Simulation summary

Measurements on SO2 (Aea2) find a volume of 18.45 Å³/atom (143 K, diffraction). SO2 [Aea2] was studied in r2SCAN+D3(BJ), where its volume equals 16.9 Å³/atom.

Br3 Cs1 K2 [Immm] was studied in PBEsol, where its lowest optical phonon at the zone centre (negative if imaginary) equals 41.78 cm⁻¹, its mean electronic relative permittivity equals 2.637 and its long-wavelength refractive index (mean over directions) equals 1.624.

Within B3LYP, F12 H24 N6 O12 S3 Sb4 [P3] (remark: it relaxed far from the starting structure) is found to have a theoretical least direct gap of 5.95 eV.

Within r²SCAN, ordered RhSb0.25As0.75 [Pm] is found to have a unscreened plasma energy of free electrons of 2.90 eV, a least unscreened plasma energy over polarisations of 2.45 eV, a lowest plasmon of 20.28 eV, a sunlight absorbed by an opaque piece of 48 %, a daylight through a 10 nm film of 22 % and a width of hyperbolic range of 0.00 eV.

Within LDA, Pb3 S2 Se2 Sn1 (110) [P4/mmm] (6.0 Å thin film) (remark: doubtful: it includes the strain energy of another functional's geometry) is found to have a surface energy of 0.29 J/m2.

Within r²SCAN, Co3 Nb2 Rh3 [Pmmm] is found to have an elastic constant (C11) of 360 GPa, an elastic constant (C12) of 198 GPa, an elastic constant (C13) of 180 GPa, an elastic constant (C22) of 336 GPa, an elastic constant (C23) of 179 GPa and an elastic constant (C33) of 241 GPa.

Co1 Pt1 Rh1 W1 [Ama2] (superlattice with 1/1 periodicity) was studied in SevenNet-0 (machine-learned potential), where its bulk modulus equals 241 GPa.

Within r2SCAN+rVV10, CdAl4Sb4S [R3m] (at 600 K) is found to have a lattice thermal conductivity (a) of 6.3 W/(m K), a lattice thermal conductivity (b) of 6.3 W/(m K) and a lattice thermal conductivity (c) of 3.3 W/(m K).

Br1 H1 O1 Sr1 [P63mc] was studied in WC, where its volume equals 19.5 Å³/atom.

Fe4 Zn1 [Fmmm] was studied in r²SCAN, where its states at the Fermi level equals 0.52 per eV per atom.

Within r2SCAN+rVV10, the Pm-3m ScAl3(111)/P63/mmc MoS2(0001) interface is found to have a shortest distance across of 2.63 Å and an interface dipole of -0.39 eV.

Interstitial H in Ba2(BO3)Br [P-3m1] (in the growth that favours it most) was studied in r2SCAN with HSE06 band edges, where its formation energy with Fermi level in mid gap equals 1.38 eV.

monoclinic wolframite-type CuWO4 [P2/c] was studied in GW (G0W0 from r2SCAN), where its quasiparticle weight at valence top equals 0.66 and its quasiparticle weight at conduction bottom equals 0.65.

Ir1 La4 Pt1 [C2/m] was studied in r²SCAN, where its electrons per atom (filled shells, La 5d) equals 2.1, its band centre from the Fermi level (filled shells, La 5d) equals -1.95 eV, its electrons per atom (filled shells, La 4f) equals 0.2, its band centre from the Fermi level (filled shells, La 4f) equals -2.32 eV, its electrons per atom (filled shells, Ir 5d) equals 7.9 and its band centre from the Fermi level (filled shells, Ir 5d) equals -2.87 eV.

Mg4 Mo1 O10 Te1 [Amm2] was studied in PBEsol (remark: doubtful: the cell and its end members may not have kept one structure), where its energy of mixing from Mg2TeO5 and Mg2MoO5 in the Cmcm structure equals 3.503 meV/atom.

Within r²SCAN, La2CoIrN [P4/mmm] is found to have a theoretical band gap with spin-orbit coupling of 0.00 eV.